- In$_{4}$As$_{2}$PSb (I-4, #82): hybrid DFT (HSE06) mean atomic volume 29.2 Å^3/atom
- CoGaNbO₆ (P2/c): r²SCAN+U crystallographic density D$_{x}$ 5.50 g/cm^3, energy above the convex hull of competing phases 85 meV atom⁻¹
- SbS2 (C2/m), holes: r²SCAN with spin–orbit coupling thermoelectric power (TEP) at 900 K with doping of 1e+18 per cubic centimetre 686 uV/K, thermoelectric power (TEP) at 900 K with doping of 1e+19 per cubic centimetre 493 uV/K, thermoelectric power (TEP) at 900 K with doping of 1e+20 per cubic centimetre 300 uV/K, thermoelectric power (TEP) at 900 K with doping of 1e+21 per cubic centimetre 134 uV/K
- Cs$_{2}$SrVI$_{6}$ (Fm-3m, #225): r²SCAN+U+rVV10 electron DOS effective mass 1.9 m₀, effective conduction band density of states (300 K) 6.7e+19 cm^-3, energy offset of the next same-spin conduction band 0.05 eV, effective mass (holes) 4.0 m₀, hole DOS mass m$_{dh}$ 4.3 m₀, 300 K effective density of valence-band states N$_{V}$ 2.3e+20 cm^-3
- InGeS$_{3}$ (C2/m, #12): r²SCAN+rVV10 shear modulus μ 17.7 GPa, modulus of elasticity in tension 45.2 GPa, Poisson's ratio ν 0.27, crystallographic density D$_{x}$ 4.16 g/cm^3, bulk modulus under hydrostatic loading 28.9 GPa, universal anisotropy index A^U 2.7
- ZrS$_{2}$ (R-3m, #166), two-dimensional crystal, number of layers: 4: vdW-DF3-opt1 cleaving energy 0.29 J m-2
- glassy Al$_{0.49}$P$_{0.3}$B$_{0.21}$O$_{1.8}$: DFT (r2SCAN) (remark: a learned potential made the glass) static k value 5.004
- delafossite AgInO2 (R-3m), -2% uniaxial strain along [11-20]: hybrid DFT (HSE06) mean atomic volume 14.7 Å^3/atom; vs lab value: unstrained AgInO2 (R-3m): volume = 14.63 Å³/atom (diffraction)